Calculated properties

When rhombohedral HgS in R3m is calculated with Stillinger-Weber (force field), the atomic volume is 25.1 Å^3/atom. Experiment gives HgS (F-43m) a volume of 25.05 Å³/atom (diffraction). When tetragonal Ba$_{2}$Au$_{7}$Al in P$\bar{4}$m2 is calculated with DFT-r2SCAN, the atomic volume is 24.2 Å^3/atom.